Computed values

PET-OMAD, anharmonic (SCPH), at 300 K (on a structure that the potential relaxed and DFT didn't) predicts that CsGeI3 (P63/mmc) (temperature: 300) has a volume at 300 K by SCPH in a learned potential of 42.43 Å³ per atom and a vibrational entropy at 300 K by SCPH in a learned potential of 291.5 J/(mol K). As measured, CsGeI3 (R3m) has a volume of 42.79 Å³/atom (293 K, diffraction).
PET-OMAD-S (machine-learned potential) gives BaAgSF (P4/nmm) a lowest optical phonon at the zone centre (negative if imaginary) of 47.17 cm⁻¹, a mean linear thermal expansion coefficient at 300 K of 20.87 10⁻⁶/K, a mean Grüneisen parameter at 300 K of 1.815, a heat capacity at constant pressure at 300 K of 98.08 J/(mol K) and an entropy at 298.15 K of 153.16 J/(mol K).
DFT (LDA) predicts that rock-salt ZrN (Fm-3m) has a mean linear thermal expansion coefficient at 300 K of 5.807 10⁻⁶/K, a mean Grüneisen parameter at 300 K of 1.759, a heat capacity at constant pressure at 300 K of 39.66 J/(mol K) and an entropy at 298.15 K of 36.92 J/(mol K). Experiment gives it a linear thermal expansion coefficient of 7.24 10⁻⁶/K (293 to 1373 K, 4.4% porosity), a heat capacity of 42 J/(mol K) (cubic) and a standard entropy of 38.9 J/(mol K) (cubic, 298 K).
a learned potential, harmonic, on a structure that the potential relaxed and DFT didn't predicts that NaCu3In5 (P6/mmm) (element: Na) has a ratio of the lowest phonon gap's upper edge to its lower (1 if there is no gap) by a learned potential of 1, a zero-point energy by a learned potential of 20.8 meV per atom, a vibrational entropy at 298 K by a learned potential of 391.5 J/(mol K), a mean frequency of Na's vibrations by a learned potential of 126 cm⁻¹ and a root-mean-square displacement of Na along one axis at 298 K by a learned potential of 0.167 Å.